- NaCu2VSe4 (#111): PBEsol volume 26.9 Å³/atom
- andalusite (Al2SiO5), pressurized to 4 GPa: PBEsol volume 10.5 Å³/atom; vs expt.: Al2SiO5 (Pnnm) at ambient pressure: volume = 10.71 Å³/atom (295 K, diffraction)